Calculated properties

crystal, symmetry, system, experiment, theory, remark, result
Au₄Ga, "I4̄2m, tetragonal", -, -, hybrid DFT (HSE06), -, density of states N(E) averaged over approximately EF ± 0.2 eV 0.333 states/eV per atom
RbMnP, "P4/nmm, tetragonal", -, "ordered moment 3.87 μB (powder, for Mn, 12.5 K, neutron diffraction)", DFT-LDA, doubtful: the result may owe much to the strain of another method's geometry, density of states N(E) averaged over approximately EF ± 0.2 eV 0.631 states/eV per atom; largest on-site spin moment 2.419 μB
V₂PdSi₂, "Immm, orthorhombic", constrained to the Ti₂PdSi₂ lattice, -, HSE03, -, density of states N(E) averaged over approximately EF ± 0.2 eV 0.334 states/eV per atom
AgSbSe, "C2/m, monoclinic", -, -, r2SCAN+D4+SOC, -, density of states N(E) averaged over approximately EF ± 0.2 eV 0.149 states/eV per atom
Sr₂In₆Ge, "P3̄m1, trigonal", -, -, DFT-LDA, -, density of states N(E) averaged over approximately EF ± 0.2 eV 0.451 states/eV per atom
MnRu5Ga4, P4/mmm, "(110) surface, 8.4 Å film", -, DFT (PBEsol), -, density of states N(E) averaged over approximately EF ± 0.2 eV 1.013 states/eV per atom; degree of spin polarisation around EF 10.27 %; largest on-site spin moment 2.935 μB
Heusler ScPd₂Sn (110) surface, "Fm3̄m, cubic", film thickness 9.2 Å, -, DFT (r2SCAN), -, density of states N(E) averaged over approximately EF ± 0.2 eV 0.614 states/eV per atom
La₂AuGe, "Fm3̄m, cubic", constrained to the La₂ZnGe lattice, -, DFT (r2SCAN), -, density of states N(E) averaged over approximately EF ± 0.2 eV 1.191 states/eV per atom; average vF 2.479 10⁵ m/s; isotropically averaged Drude plasma energy 3.240 eV; ρ × λ (directional average) 13.07 10⁻¹⁶ Ω m²
YB6, Pm-3m, "+2% biaxial strain in the (110) plane, other dimensions held", -, MVS, -, density of states N(E) averaged over approximately EF ± 0.2 eV 0.119 states/eV per atom
Zr₂Sb (100) surface, "I4/mmm, tetragonal", film thickness 6.1 Å, -, TM, -, density of states N(E) averaged over approximately EF ± 0.2 eV 1.464 states/eV per atom
NbS₂ (niobium(IV) sulfide), "R3̄m, rhombohedral", under uniaxial strain of -3% in the [112̄0] direction, -, r2SCAN+D3(BJ), -, density of states N(E) averaged over approximately EF ± 0.2 eV 0.553 states/eV per atom; average vF 4.744 10⁵ m/s; E_strain 8.238 meV atom⁻¹; uniaxial stress (tension positive) -4.695 GPa
Ti₃Rh₂Cu₂Al, "Pmm2, orthorhombic", -, -, DFT (PBEsol), -, density of states N(E) averaged over approximately EF ± 0.2 eV 0.866 states/eV per atom
CrIr₃, "Pm3̄m, cubic", -, -, hybrid DFT (HSE06), doubtful, density of states N(E) averaged over approximately EF ± 0.2 eV 0.496 states/eV per atom; degree of spin polarisation around EF 40.93 %; largest on-site spin moment 2.899 μB
SnGeSi₃, "R3m, rhombohedral", -, -, DFT (PBEsol), -, density of states N(E) averaged over approximately EF ± 0.2 eV 0.083 states/eV per atom
Pd₄Ag₅, "C2/m, monoclinic", "biaxial ε∥ = +0.75%, (001) plane", -, MS0, -, density of states N(E) averaged over approximately EF ± 0.2 eV 0.391 states/eV per atom
L12 VRh₃, -, "ε = +1.5% along [111], all other strain components zero", -, OFR2, -, density of states N(E) averaged over approximately EF ± 0.2 eV 0.588 states/eV per atom; average vF 4.857 10⁵ m/s; E_strain 5.009 meV atom⁻¹; uniaxial stress (tension positive) 8.077 GPa
Sc₃Au₂Zn₂In₂, "Cm, monoclinic", constrained to the Sc₃Au₂Al₂Zn₂ lattice, -, hybrid DFT (HSE06), -, density of states N(E) averaged over approximately EF ± 0.2 eV 0.280 states/eV per atom
PtSnTe₃S, "P3m1, trigonal", -, -, DFT-LDA, doubtful: it relaxed to a cell whose proportions differ from the given one's by over 8%, density of states N(E) averaged over approximately EF ± 0.2 eV 0.457 states/eV per atom
rutile-type tantalum(IV) oxide, -, -, -, MS2, -, density of states N(E) averaged over approximately EF ± 0.2 eV 0.398 states/eV per atom
Sr₂Si₃, "Cmcm, orthorhombic", "biaxial ε∥ = +1.2%, (001) plane", -, DFT (r2SCAN), -, density of states N(E) averaged over approximately EF ± 0.2 eV 0.444 states/eV per atom; E_strain 2.358 meV atom⁻¹; mean in-plane stress (negative in compression) 1.254 GPa
CaTiIr, "P4/nmm, tetragonal", -, -, DFT-LDA, -, density of states N(E) averaged over approximately EF ± 0.2 eV 1.195 states/eV per atom
Cu3Ni, Fm-3m, on the lattice of Cu3Al, -, hybrid DFT (HSE06), -, density of states N(E) averaged over approximately EF ± 0.2 eV 0.276 states/eV per atom; largest on-site spin moment 0.000 μB
In₂GaNSb₂, "P3m1, trigonal", "biaxial ε∥ = +1.5%, (112̄0) plane", -, DFT (PBEsol), -, density of states N(E) averaged over approximately EF ± 0.2 eV 0.240 states/eV per atom; isotropically averaged Drude plasma energy 2.190 eV; ρ × λ (directional average) 53.03 10⁻¹⁶ Ω m²; E_strain 3.377 meV atom⁻¹; mean in-plane stress (negative in compression) 1.383 GPa
Al₂TaC₂, "C2/c, monoclinic", -, -, AM05, -, density of states N(E) averaged over approximately EF ± 0.2 eV 0.258 states/eV per atom
Pd₄SiGe₃, "Pmm2, orthorhombic", -, -, DFT (PBEsol), -, density of states N(E) averaged over approximately EF ± 0.2 eV 0.744 states/eV per atom
Y3Ir2CuAl3, P-62m, on the lattice of Y3Ni2CuAl3, -, TM, -, density of states N(E) averaged over approximately EF ± 0.2 eV 0.526 states/eV per atom
Ni₂AuIn₂, "P3m1, trigonal", under an applied pressure of 8 GPa, -, DFT-LDA, -, density of states N(E) averaged over approximately EF ± 0.2 eV 0.489 states/eV per atom
SiSe₂F₅, "C2/m, monoclinic", strained +0.75% in shear between [100] and [010], -, rVV10, -, density of states N(E) averaged over approximately EF ± 0.2 eV 0.137 states/eV per atom; E_strain 0.084 meV atom⁻¹; shear component of the stress tensor 0.222 GPa
ScCuMnGe₂, "I4̄m2, tetragonal", constrained to the YCuMnGe₂ lattice, -, DFT (r2SCAN), -, density of states N(E) averaged over approximately EF ± 0.2 eV 0.454 states/eV per atom; degree of spin polarisation around EF -34.75 %; largest on-site spin moment 3.684 μB
HgInPTe, R3m, -, -, SCAN+rVV10, -, density of states N(E) averaged over approximately EF ± 0.2 eV 0.036 states/eV per atom
YTiB4, P6/mmm, -, -, HSE12, -, density of states N(E) averaged over approximately EF ± 0.2 eV 0.192 states/eV per atom; isotropic shear modulus μ (Hill approximation) 233.2 GPa; Hill Young's modulus EH 515.7 GPa; elastic stiffness constant C11 562.4 GPa; elastic stiffness constant C12 33.35 GPa; elastic stiffness constant C13 82.06 GPa
ScSbFe2O6, R3, -, -, DFT (r2SCAN), not the ground state, density of states N(E) averaged over approximately EF ± 0.2 eV 0.426 states/eV per atom; degree of spin polarisation around EF -99.99 %; largest on-site spin moment 3.576 μB